Calculations on BaF₄Mg (space group I4₁/a) with r2SCAN0 yield a calculated band gap of 10.18 eV. Experimentally, BaF4Mg (Cmc21) has an optical gap of 9.5 eV (absorption onset from transmission and excitation spectra).
With r2SCANh, we obtain for H₄O₅S (space group P1) a calculated band gap of 7.52 eV.
With r2SCAN+rVV10, we obtain for S₂Se₂SnTl₄ (space group P-1) a calculated band gap of 1.43 eV.
Calculations on CrMnNaTe₂ (space group I-4m2) with HSE06 yield a calculated band gap of 1.08 eV.
Calculations on NaCdIr2O6 (space group C2/m) with HSE06 yield a calculated band gap of 0.00 eV.
Calculations on CdSe₂Sn (space group R-3m) with LDA yield a calculated band gap of 0.00 eV.
Calculations on chalcopyrite-type LiN₂P (at 15 GPa) with PBE0@PBE yield a calculated band gap of 5.68 eV.
With HSE06@PBE, we obtain for Al₂GaN₃ (space group I4/mmm) a calculated band gap of 3.89 eV. Experiment gives Al2GaN3 (alloy, P63mc) a band gap of 4.87 eV (film, optical transmittance and reflectance).
With r2SCAN+rVV10, we obtain for CdI2-type O₂Pt a calculated band gap of 1.67 eV. As measured, O2Pt (P-3m1) has a band gap of 1.8 eV (nanostructure, quoted from Jin et al.).
With HSE06, we obtain for antifluorite Li₂Te a calculated band gap of 3.76 eV.
Calculations on GeO₆Si₂ (space group C222) (at 5 GPa) with LDA yield a calculated band gap of 4.64 eV.
With HSE06, we obtain for ClGeSi (space group P-3m1) a calculated band gap of 1.78 eV.
With PW91, we obtain for NbW (space group Pm-3m) a calculated band gap of 0.00 eV.
Calculations on SSeZn₂ (space group P-4m2) with PBE0@PBE yield a calculated band gap of 3.51 eV.
Calculations on BiCs₃ (space group Fm-3m) with GW (G0W0 from LDA) yield a calculated band gap of 0.90 eV. Experimentally, it has a band gap of 0.55 eV (β).
With HSE06, we obtain for AuCl (space group Ibam) a calculated band gap of 2.95 eV.